Computed values

[r²SCAN] orthorhombic ScLiSi2O6 (space group Pbcn): mean atomic volume = 11.1 Å³/atom; vs observed: ScLiSi2O6 (C2/c): volume 11.02 Å³/atom (diffraction)
[r²SCAN+rVV10] orthorhombic LaTe2 (space group Pma2): mean atomic volume = 32.0 Å³/atom; vs observed: LaTe2 (P4/nmm): volume 31.74 Å³/atom (diffraction)
[PBE] orthorhombic VOF (space group Fddd): mean atomic volume = 10.4 Å³/atom
[PBE] Cr6CSb2N (space group Fm-3m): mean atomic volume = 12.5 Å³/atom